DFT results

formula; symmetry; functional; remark; result; observed
amorphous Sb50Ga13Ge7S30; -; r²SCAN+rVV10; "a learned potential made the glass; the alloy has partly unmixed; this method failed its lab check; its conductivities tend to be low"; "Allen-Feldman thermal conductivity at 300 K 0.175 W/(m K); thermal diffusivity at 300 K 0.125 mm²/s"; -
ZrIrSn; P-62m; r2SCAN meta-GGA; -; volume 19.3 Å³ per atom; volume 18.88 Å³/atom (diffraction)